DFT results

HSE06 gives orthorhombic Hf$_{2}$RuSi$_{2}$ (Immm, no. 71) (remark: without LO-TO splitting) an ω$_{max}$(Γ) of 459 cm-1.
r2SCAN predicts that orthorhombic AgTaS$_{3}$ (Cmcm, no. 63) has a ΔE$_{f}$ of -0.80 eV atom⁻¹.
r2SCAN gives NbCu4 (I4/m) a ΔE$_{f}$ of 0.12 eV atom⁻¹.
r2SCAN predicts that the Ta$_{\mathrm{Hf}}$-Ca$_{\mathrm{Hf}}$ complex in monoclinic HfO$_{2}$ has a binding energy of the complex (positive means attraction) for Ca$_{\mathrm{Hf}}^{2-}$ + Ta$_{\mathrm{Hf}}^{+}$ → (Ca$_{\mathrm{Hf}}$-Ta$_{\mathrm{Hf}}$)$^{-}$ of 0.59 eV, a binding energy of the complex (positive means attraction) for Ca$_{\mathrm{Hf}}^{2-}$ + Ta$_{\mathrm{Hf}}^{0}$ → (Ca$_{\mathrm{Hf}}$-Ta$_{\mathrm{Hf}}$)$^{2-}$ of 0.17 eV and a binding energy of the complex (positive means attraction) for Ca$_{\mathrm{Hf}}^{2-}$ + Ta$_{\mathrm{Hf}}^{-}$ → (Ca$_{\mathrm{Hf}}$-Ta$_{\mathrm{Hf}}$)$^{3-}$ of -0.27 eV.
r2SCAN+rVV10 predicts that monoclinic CoGe$_{2}$ (C2/m, no. 12) (+1% biaxial strain in the (001) plane) has an average DOS within approximately ±0.2 eV of the Fermi level of 0.477 states/eV per atom.
r2SCAN gives orthorhombic Ca$_{2}$Au$_{3}$In$_{5}$ (Cmc2$_{1}$, no. 36) an avg. Bader charge (Ca) of 1.41 e, an avg. Bader charge (Au) of -1.30 e and an avg. Bader charge (In) of 0.22 e.
r2SCAN predicts that the random-alloy phase of Ni$_{3}$Si$_{0.5}$Ge$_{0.5}$ (Pm$\bar{3}$m, no. 221) has a ΔE$_{f}$ of -0.34 eV atom⁻¹.
PBEsol gives FeNbGe2 (Pmmn) (spins parallel) an a of 3.624 Å, a unit-cell parameter b of 3.624 Å, a c lattice constant of 9.049 Å, a calculated density of 8.216 g/cc and a nearest-neighbor distance averaged over all atoms of 2.541 Å.
r2SCAN predicts that HfVMn4 (R3m) has a d ln M/d ln V of 1.57 and a bulk modulus B of 72.1 GPa.
r2SCAN predicts that NiSbS (P21/c) has a magnitude of m$_{s}$(Ni) with SOC of 0.27 μB.
r2SCAN gives Ta2Ni9Zn (P4/mmm) a K$_{0}$ of 224 GPa.
r2SCAN gives orthorhombic Na$_{5}$InO$_{4}$ (Pmmn, no. 59) a shear modulus of elasticity of 24.2 GPa, an E of 63.4 GPa, a Poisson ratio (ν) of 0.31, a calculated density of 3.21 g/cc, a bulk modulus B of 55.7 GPa and a universal anisotropic index of 0.51.
r2SCAN+rVV10 gives trigonal La$_{6}$Co$_{2}$Pt (P$\bar{3}$1m, no. 162) a monolayer thickness between outermost atomic centers of 2.86 Å, a monolayer strain on release from the crystal of 1.8 %, a stacking period per layer in the parent crystal of 6.66 Å and a shortest interlayer contact of 4.21 Å.
r2SCAN gives monoclinic V$_{2}$MoGe$_{2}$Si$_{4}$ (C2, no. 5) (at 6 GPa) an a of 4.594 Å, a unit-cell parameter b of 7.956 Å, a c lattice constant of 6.404 Å, a calculated density of 6.462 g/cc, a nearest-neighbor distance averaged over all atoms of 2.494 Å and a V-site bond length averaged over the 10 nearest neighbours of 2.595 Å.
r2SCAN+rVV10 gives the 121Sb Mössbauer spectrum of orthorhombic Ba$_{2}$AgSb (Amm2, no. 38) a Sb Mössbauer isomer shift with respect to InSb of 0.98 mm/s, a nuclear quadrupole coupling constant of antimony of 5.48 mm/s and a principal EFG component V$_{zz}$ at the Sb site of -12.5 ×10²¹ V/m².
r2SCAN+rVV10 with HSE06 band edges predicts that a film of tetragonal Y$_{2}$BiO$_{2}$(001) on cubic SiGe(110) (remark: this method failed a lab check: a barrier's change between two metals on one substrate) has a Schottky barrier Φ$_{n}$ of 1.01 eV and a Schottky barrier Φ$_{p}$ of 0.00291 eV.
r2SCAN predicts that orthorhombic YCuAl (Pnma, no. 62) has a ħω_p (intraband, unscreened) of 3.39 eV, a minimum unscreened plasma energy over polarizations of 2.81 eV, a lowest bulk plasmon energy of 13.72 eV, a plasmonic quality factor −ε$_{1}$/ε$_{2}$ at 633 nm of 0.49, a solar absorptance α$_{s}$ (opaque) of 41 % and a visible transmittance T$_{vis}$ at a film thickness of 10 nm of 35 %.
HSE06 gives the W 4f7/2 XPS peak of tetragonal CaWO$_{4}$ a binding energy with respect to the top of the valence band of 32.07 eV.
HSE06 predicts that orthorhombic Hg$_{2}$ZnTe$_{3}$ (Imm2, no. 44) has a calculated energy band gap of 0.54 eV.
PET-MAD-S 1.6 (machine-learned potential) predicts that tetragonal HgZn$_{2}$STe$_{2}$ (I$\bar{4}$m2, no. 119) has a Γ-point frequency of the computational cell's topmost phonon branch of 254.6 cm-1.
r2SCAN predicts that hexagonal Mg$_{3}$CuGa$_{3}$Ge$_{2}$ (P$\bar{6}$2m, no. 189) has a reflectance (λ = 450 nm) of 65 %, a reflectance (λ = 550 nm) of 62 %, a reflectance (λ = 633 nm) of 68 % and a reflectance (λ = 650 nm) of 69 %.
r2SCAN+rVV10 predicts that Cs2AgAuCl6 (I4/mmm) (at 300 K) has a frequency ω at which the normalized cumulative κ$_{L}$ of 100 nm grains reaches 50% of 31 cm-1 and a frequency ω at which the normalized cumulative κ$_{L}$ of 100 nm grains reaches 90% of 80 cm-1.
r2SCAN gives rhombohedral Al$_{4}$C$_{3}$ (+3% uniaxial strain along [11-20]) a V/N of 11.6 Å3/atom. As measured, unstrained Al4C3 (R-3m) has a volume of 11.42 Å³/atom (diffraction).
vdW-DF2 predicts that a Lu$_{\mathrm{Ag}}$ center in cubic AgBC$_{4}$N$_{4}$ (P$\bar{4}$3m, no. 215) (1 in 4) has a cell spin magnetic moment of 2 μB.